Computed values

monoclinic La3Ga2Si2 (C2/m); r2SCAN; elastic constant (C11) 111 GPa; elastic constant (C12) 27.9 GPa; elastic constant (C13) 34.6 GPa; elastic constant (C22) 112 GPa; elastic constant (C23) 42.8 GPa; elastic constant (C33) 125 GPa
tetragonal KGaTe2 (I4/mcm); r2SCAN; volume 32.6 Å³ per atom
cubic TaFeRu2 (Fm-3m); r2SCAN; absorption of a small sphere in water (400 to 700 nm) 8.1 μm²/μm³; absorption of a small sphere in water (700 to 1350 nm) 3.0 μm²/μm³
monoclinic C8H8N2O2 (C2/c), at a pressure of 3 GPa; r²SCAN+D3(BJ); lattice constant a 9.195 Å; lattice constant b 10.38 Å; lattice constant c 7.450 Å; density 1.739 g/cm³; mean distance to the nearest neighbour 1.115 Å; shortest distance from C to its first shell of neighbours 1.078 Å [experimental value: C8H8N2O2 (C2/c): a = 10.186, b = 11.051, c = 7.654 Å (133 K, on the paper's own axes)]
orthorhombic CsRb3Fe2O4 (Amm2); r2SCAN; lowest optical phonon at the zone centre (negative if imaginary) -137.3 cm⁻¹
HP1-silicon(IV) sulfide (P2_1/c), under uniaxial strain of -1.2% in the [001] direction; BEEF-vdW; calculated band gap 3.43 eV
LaEr2NC2 (P-3m1); PBEsol; net magnetic moment 1.09 μB per atom
cubic AcAu3Sc4O12 (Im-3); r2SCAN; mean Bader charge (Au) 1.17 e; mean Bader charge (Sc) 2.12 e; mean Bader charge (Ac) 2.26 e; mean Bader charge (O) -1.19 e
hcp krypton (P6_3/mmc); r²SCAN+rVV10; energy above hull 0.0 meV/atom; cohesive energy 0.14 eV/atom; density 3.21 g/cm³ [experimental value: Kr (fcc, Fm-3m): cohesive energy = 11.2 kJ/mol, or 0.116 eV per atom (extrapolated to 0 K); Kr (solid, Fm-3m): density = 2.801 g/cm³ (115.76 K, solid at melting point)]
tetragonal CaAuZn3 (I4mm); HSE12s; lowest optical phonon at the zone centre (negative if imaginary) 75.76 cm⁻¹
cubic MnFePtAl (F-43m); r2SCAN; states at Fermi level with spin-orbit coupling 0.39 per eV per atom; cohesive energy with spin-orbit coupling 4.65 eV/atom
hexagonal arsenic mononitride (P6_3mc); r²SCAN+rVV10; formation energy 0.58 eV per atom
tetragonal Tl2HfBr5Cl (I4mm); r²SCAN+rVV10; electrons per atom (filled shells, Cl 3p) 5.4; band centre from the valence band top (filled shells, Cl 3p) -2.19 eV
Tl2HgUBr8 (P2/m); r²SCAN+U; formation energy -1.14 eV per atom
monoclinic InAl2GaAsP3 (Pm); PBEsol; lowest optical phonon at the zone centre (negative if imaginary) 59.33 cm⁻¹
trigonal IrCuSn2 (P-3m1); r2SCAN; elastic constant (C11) 153 GPa; elastic constant (C12) 100 GPa; elastic constant (C13) 78.6 GPa; elastic constant (C33) 226 GPa; elastic constant (C44) 53.5 GPa; elastic constant (C14) 3.9 GPa
orthorhombic HfZr2NiIr2Al3 (Amm2); r2SCAN; colour CIELAB (L*) 79; colour CIELAB (a*) -5; colour CIELAB (b*) 2; colour CIELAB (C*) 5
BeCdSn2P4 (I-4); r²SCAN with spin–orbit coupling; undoped Seebeck coefficient (a, 600 K) -296 μV/K; undoped Seebeck coefficient (a, 900 K) -177 μV/K; undoped Seebeck coefficient (c, 600 K) 78 μV/K; undoped Seebeck coefficient (c, 900 K) 215 μV/K
orthorhombic HfZrCoNi (Amm2); optB86b-vdW (remark: doubtful: it includes the strain energy of another functional's geometry); formation energy -0.47 eV per atom
2H-carborundum; PBEsol; calculated smallest direct gap 3.848 eV [experimental value: SiC (3C, F-43m): smallest direct gap = 6.0 eV (298 K)]
tetragonal MnGaGe (I4/mmm); LDA; net magnetic moment 0.78 μB per atom [experimental value: MnGaGe (P4/nmm): net moment = 0.553 μB/atom (at 4.2 K, from the saturation magnetisation)]
orthorhombic Ge3Te2Se (Pmmn); r²SCAN with spin–orbit coupling (remark: The undoped crystal's own electrons and holes change the coefficient by 10 μV/K or more up to 10¹⁹ per cm³ at 600 K and up to 10²⁰ at 900 K, and the second set's often at heavier doping and lower temperature too. Those values hang on the gap, and on giving electrons and holes the same relaxation time. r2SCAN usually makes a gap too narrow. HSE06 gives these bands a gap of 0.44 eV); undoped Seebeck coefficient (a, 300 K) 276 μV/K
trigonal zinc indium selenide (P3m1); r²SCAN+rVV10; calculated band gap 0.30 eV [experimental value: ZnIn2Se4 (defect chalcopyrite, I-4): band gap = 1.82 eV (photoelectric)]
tetragonal Ta5Nb4Fe (P4/mmm), (100) surface, Nb4Fe termination above 5 Ta; r2SCAN; work function 3.56 eV
monoclinic RaFeF6 (C2/m); r²SCAN+U; energy above hull 0.0 meV/atom; density 5.55 g/cm³; formation energy with spin-orbit coupling -2.962 eV/atom
orthorhombic Sr5Si6 (Cmmm); r2SCAN; bulk modulus 50 GPa
Cr2ZrS4 (C2/m); HSE06; calculated band gap 0.00 eV
monoclinic C14H12BBrN2O2 (C2/m); r²SCAN+rVV10; volume 10.3 Å³ per atom
triclinic C30H22Co2N4O10 (P-1); r²SCAN+rVV10; log moment slope with log volume 0.05; hydrostatic bulk modulus 18.1 GPa
monoclinic CuScAs2O7 (C2), p-type carriers; r²SCAN with spin–orbit coupling (remark: The undoped crystal's own electrons and holes change the coefficient by 10 μV/K or more up to 10¹⁹ per cm³ at 600 K and up to 10²⁰ at 900 K, and the second set's often at heavier doping and lower temperature too. Those values, of which some even have their sign reversed, hang on the gap, and on giving electrons and holes the same relaxation time. r2SCAN usually makes a gap too narrow. HSE06 gives these bands a gap of 2.11 eV; The holes are so heavy that they may hop rather than move in bands, which the calculation assumes); highest power factor over relaxation time (300 K) 12 ×10¹⁰ W/(m K² s); highest power factor over relaxation time (600 K) 12 ×10¹⁰ W/(m K² s); highest power factor over relaxation time (900 K) 8.8 ×10¹⁰ W/(m K² s)
trigonal HgAlSeI (P3m1), in the unit cell of HgAlTeI; HSE06; calculated band gap 1.43 eV
spinel magnesium orthogermanate, under uniaxial strain of -3% in the [001] direction; BLYP; calculated smallest direct gap 3.071 eV [experimental value: Mg2GeO4 (spinel, Fd-3m): optical gap = 5.1 eV (film, spectroscopic ellipsometry)]